| crystal | space group | system | functional | remark | surface ionisation energy [eV] | measured |
|---|---|---|---|---|---|---|
| monoclinic SnOBr2(001) slab | C2/m | - | r2SCAN+rVV10 | - | 7.2 | - |
| trigonal MgSiN2(11-20) slab | P3m1 | 7.8 Å slab | PBE | - | 4.8 | - |
| AlB2P2As | P3m1 | (11-20) surface, 3.5 Å film | PBE | - | 5.6 | - |
| rhombohedral ordered Ba0.5Ca0.5F2(11-20) slab | R-3m | 4.1 Å slab | PW91 | - | 6.9 | - |
| zinc-blende AlAs | F-43m | (110) surface, 6.0 Å film | r2SCAN | - | 5.6 | AlAs (F-43m): surface ionisation energy 6 eV |
| rhombohedral Sb2Se3 | - | isolated sheet, 1-layer slab | rev-vdW-DF2 | - | 5.6 | Sb2Se3 (orthorhombic, Pbnm setting, Pnma): surface ionisation energy 5.13 eV ((100) face, XPS valence band edge and secondary electron cut-off) |
| orthorhombic ordered W0.5Mo0.5O3 | Pmc2_1 | isolated sheet, 1-layer slab | optB86b-vdW | doubtful | 8.3 | - |
| Al4BiAs2Sb | R3m | (11-20) surface, 10.7 Å film | PBE+D3 | - | 4.5 | - |